{"formula": "Sr3Zn8", "sg": "Immm", "xc": "r²SCAN", "bandwidth of hyperbolic dispersion [eV]": 0.00, "CIE 1976 a,b chroma": 5, "L*": 88, "a* value": 1, "color coordinate b*": 5, "minimum plasma energy over polarizations [eV]": 3.85}
{"formula": "Cr2GaBiS6", "sg": "P21/m, #11", "xc": "r²SCAN", "Cr-site μ_spin magnitude (incl. SOC) [μB]": 2.77}
{"formula": "Mo3WV6", "sg": "P21/m, #11", "xc": "r²SCAN", "total m_s (with SOC) [μB per formula unit]": 1.42}
{"formula": "Bi4Mg5Ca", "sg": "P-3m1, #164", "xc": "r²SCAN+rVV10", "formation energy from the elements [eV atom⁻¹]": -0.50}
{"formula": "NaScVF6", "sg": "P42nm", "xc": "r²SCAN+U", "electric field gradient V_zz at Na [×10²¹ V/m²]": 0.59, "η_Q(Na)": 0.95, "absolute value of eQV_zz/h at the sodium nucleus [MHz]": 1.49, "highest nuclear quadrupole resonance frequency of sodium [MHz]": 0.849, "electric field gradient V_zz at Sc [×10²¹ V/m²]": 1.83, "η_Q(Sc)": 0.79}
{"formula": "L10 NiCo", "case": "relaxed from P4/mmm", "experimental value": "NiCo (alloy, Fm-3m): ordered moment 1.8 μB (for Co, neutron diffuse scattering)", "xc": "WC", "DOS within ~0.2 eV of E_F [states/eV per atom]": 1.082, "average Fermi velocity [10⁵ m/s]": 3.282, "spin polarization ratio near the Fermi energy [%]": -71.80, "largest on-site spin moment [μB]": 1.692}
{"formula": "Bi2Sr4S", "sg": "I4/mmm, #139", "xc": "HSE06", "calculated band-gap energy [eV]": 0.85}
{"formula": "Sc4GaBiN", "sg": "Cmcm", "xc": "r²SCAN", "electric field gradient V_zz at Ga [×10²¹ V/m²]": -1.78, "η_Q(Ga)": 0.13, "absolute value of eQV_zz/h at the gallium nucleus [MHz]": 7.37, "highest nuclear quadrupole resonance frequency of gallium [MHz]": 3.70, "electric field gradient V_zz at Bi [×10²¹ V/m²]": -9.39, "η_Q(Bi)": 0.46}
{"formula": "Ir2S3", "sg": "Pbcn", "xc": "r²SCAN+SOC", "remark": "The undoped crystal's own electrons and holes change the coefficient by 10 μV/K or more up to 10¹⁸ per cm³ at 900 K, and the second set's often at heavier doping and lower temperature too. Those values hang on the gap, and on giving electrons and holes the same relaxation time. r2SCAN usually makes a gap too narrow", "undoped electrical conductivity over relaxation time at 600 K [×10¹⁸ per Ω m s]": 0.00043, "undoped electrical conductivity over relaxation time at 900 K [×10¹⁸ per Ω m s]": 0.023}
{"formula": "BeO", "sg": "P63mc", "case": "Ti migration by the interstitial mechanism, wurtzite, charge +2, unpaired electrons: 2", "xc": "r²SCAN", "migration energy in the (0 0 1) plane [eV]": 1.21, "upper limit of the migration energy for three-dimensional diffusion [eV]": 1.83}
{"formula": "trigonal chromium sesquisulfide", "xc": "r²SCAN", "average partial charge on chromium by Bader partitioning [e]": 1.41, "average partial charge on sulfur by Bader partitioning [e]": -0.94}
{"formula": "ordered CuTe0.75S0.25", "sg": "I-42m, #121", "xc": "r²SCAN+rVV10", "modulus of rigidity (G) [GPa]": 10, "Young's modulus (Y) [GPa]": 29}